Crystal & Space group & expt. & Theory & Result \\
\hline
tetragonal BaSr2CaNi & P4/mmm, #123 & - & r2SCAN meta-GGA & hull distance 109 meV/atom; cohesion energy 2.42 eV atom⁻¹; density of states at the Fermi level 0.70 per eV per atom; Sommerfeld parameter γ from the bare DOS at EF 8.30 mJ/(mol K²); D_calc 3.12 g/cm3 \\
tetragonal NbVGa2 & P4/mmm, #123 & - & r2SCAN meta-GGA & hull distance 73 meV/atom; cohesion energy 4.49 eV atom⁻¹; density of states at the Fermi level 0.42 per eV per atom; Sommerfeld parameter γ from the bare DOS at EF 3.96 mJ/(mol K²); D_calc 7.73 g/cm3 \\
ScZrPd2Sn2 & R3m & - & r2SCAN meta-GGA & hull distance 12 meV/atom; cohesion energy 4.93 eV atom⁻¹; density of states at the Fermi level 0.47 per eV per atom; Sommerfeld parameter γ from the bare DOS at EF 6.66 mJ/(mol K²); D_calc 7.54 g/cm3; E_form (SOC) -0.859 eV atom⁻¹ \\
hexagonal Sr2NiZn2As3 & P63/mmc, #194 & - & r2SCAN meta-GGA & hull distance 42 meV/atom; cohesion energy 3.30 eV atom⁻¹; density of states at the Fermi level 0.31 per eV per atom; Sommerfeld parameter γ from the bare DOS at EF 5.92 mJ/(mol K²); D_calc 5.57 g/cm3 \\
monoclinic NbRu2P12 & C2/c, #15 & - & r2SCAN meta-GGA & hull distance 23 meV/atom; cohesion energy 4.46 eV atom⁻¹; density of states at the Fermi level 0.22 per eV per atom; Sommerfeld parameter γ from the bare DOS at EF 7.8 mJ/(mol K²); D_calc 4.73 g/cm3 \\
tetragonal GdMnON & P4/nmm, #129 & - & r2SCAN meta-GGA & hull distance 132 meV/atom; cohesion energy 5.68 eV atom⁻¹; density of states at the Fermi level 0.11 per eV per atom; Sommerfeld parameter γ from the bare DOS at EF 1.04 mJ/(mol K²); D_calc 6.78 g/cm3 \\
tetragonal Ru5AlGe4 & P4/mmm, #123 & - & r2SCAN meta-GGA & hull distance 24 meV/atom; cohesion energy 5.40 eV atom⁻¹; density of states at the Fermi level 0.19 per eV per atom; Sommerfeld parameter γ from the bare DOS at EF 4.6 mJ/(mol K²); D_calc 10.12 g/cm3 \\
tetragonal La3Rh2B2P3 & I4/mmm, #139 & - & r2SCAN meta-GGA & hull distance 101 meV/atom; cohesion energy 5.71 eV atom⁻¹; density of states at the Fermi level 0.07 per eV per atom; Sommerfeld parameter γ from the bare DOS at EF 1.6 mJ/(mol K²); D_calc 6.26 g/cm3 \\
tetragonal FeNi6Al & P4/mmm, #123 & - & r2SCAN meta-GGA & hull distance 1 meV/atom; cohesion energy 4.80 eV atom⁻¹; density of states at the Fermi level 0.48 per eV per atom; Sommerfeld parameter γ from the bare DOS at EF 9.04 mJ/(mol K²); D_calc 8.27 g/cm3 \\
trigonal Ba6RhPdAu & P-31c, #163 & - & r2SCAN meta-GGA & hull distance 10 meV/atom; cohesion energy 3.22 eV atom⁻¹; density of states at the Fermi level 0.60 per eV per atom; Sommerfeld parameter γ from the bare DOS at EF 12.69 mJ/(mol K²); D_calc 5.07 g/cm3; E_form (SOC) -0.411 eV atom⁻¹ \\
hexagonal scandium monosulfide (ScS) & P63/mmc, #194 & ScS (Fm-3m): Sommerfeld coefficient 5.16 mJ/(mol K²) (below 9 K, from the specific heat, on a polycrystal); ScS (NaCl type, Fm-3m): density 3.66 g/cm³ (298 K) & r2SCAN meta-GGA & hull distance 60 meV/atom; cohesion energy 5.55 eV atom⁻¹; density of states at the Fermi level 0.54 per eV per atom; Sommerfeld parameter γ from the bare DOS at EF 2.52 mJ/(mol K²); D_calc 3.55 g/cm3 \\
MgRhSn2 & Cmcm & - & r2SCAN meta-GGA & hull distance 0.0 meV/atom; cohesion energy 3.82 eV atom⁻¹; density of states at the Fermi level 0.32 per eV per atom; Sommerfeld parameter γ from the bare DOS at EF 3.00 mJ/(mol K²); D_calc 7.44 g/cm3; E_form (SOC) -0.399 eV atom⁻¹ \\
Ba6Sr2Pt & Fm-3m & - & r2SCAN meta-GGA & hull distance 9 meV/atom; cohesion energy 2.65 eV atom⁻¹; density of states at the Fermi level 0.84 per eV per atom; Sommerfeld parameter γ from the bare DOS at EF 17.73 mJ/(mol K²); D_calc 3.77 g/cm3; E_form (SOC) -0.249 eV atom⁻¹ \\
orthorhombic La3Rh & Cmcm, #63 & - & r2SCAN meta-GGA & hull distance 38 meV/atom; cohesion energy 4.75 eV atom⁻¹; density of states at the Fermi level 1.14 per eV per atom; Sommerfeld parameter γ from the bare DOS at EF 10.72 mJ/(mol K²); D_calc 6.80 g/cm3 \\
tetragonal NiCu5Al2 & P4/mmm, #123 & - & r2SCAN meta-GGA & hull distance 41 meV/atom; cohesion energy 4.14 eV atom⁻¹; density of states at the Fermi level 0.37 per eV per atom; Sommerfeld parameter γ from the bare DOS at EF 7.04 mJ/(mol K²); D_calc 7.54 g/cm3 \\
hexagonal Na5Co3F12 & P-62m, #189 & - & r2SCAN+U & hull distance 16 meV/atom; density of states at the Fermi level 0.48 per eV per atom; Sommerfeld parameter γ from the bare DOS at EF 22.8 mJ/(mol K²); D_calc 3.63 g/cm3 \\